Computed values

| Formula | Space group | Case | Functional | Volume [Å³/atom] | lab value |
|---|---|---|---|---|---|
| PbSnSTe | I-4m2 | - | r2SCAN+rVV10 | 29.3 | - |
| SrCrF4 | C2/c | - | r2SCAN+U | 14.7 | SrCrF4 (I4/mcm): volume = 14.64 Å³/atom (diffraction) |
| CsInF3 | Fm-3m | - | r²SCAN | 20.7 | - |
| Ba2Nb2O7 | C2/m | - | MACE-MPA-0 (machine-learned potential) | 21.2 | - |
| Hf2CAs | R3m | - | r²SCAN | 15.9 | - |
| Ni2Cu2In5Bi | P3m1 | - | GGA-PBEsol | 18.9 | - |
| Sr2CeNpS6 | P21/c | - | r2SCAN+rVV10 | 26.2 | - |
| Na2AuGaF6 | C2/m | -1% biaxial strain parallel to (100) | r²SCAN | 13.8 | - |